DFT results

1. Na5Sr4Nb7O24 [R3]: HSE06 calculated direct band gap 4.33 eV
2. MgInCl3 [R-3]: HSE06 calculated direct band gap 3.88 eV
3. Ge3Te2I2 [R-3m]: HSE06 calculated direct band gap 1.10 eV
4. ZnSc2S4 [Fd-3m]: HSE06 calculated direct band gap 1.57 eV [observed: band gap = 2.07 eV (powder, diffuse reflectance)]
5. Li2TlAlS4 [Pmn2_1]: HSE06 calculated direct band gap 2.66 eV
6. NaTiO(AsO4) [Cc]: HSE06 calculated direct band gap 4.83 eV
7. In2CrF4 [C2/m]: r2SCAN+U calculated direct band gap 1.57 eV
8. Hg6I5Cl [P3m1]: HSE06 calculated direct band gap 1.54 eV